Cs
First ionization energy: 3.89 eV

Ba
First ionization energy: 5.21 eV

Rn
First ionization energy: 10.75 eV

Te
First ionization energy: 9.01 eV

Nb
First ionization energy: 6.76 eV

Np
First ionization energy: 6.27 eV

Yb
First ionization energy: 6.25 eV

W
First ionization energy: 7.86 eV

Li
First ionization energy: 5.39 eV

B
First ionization energy: 8.30 eV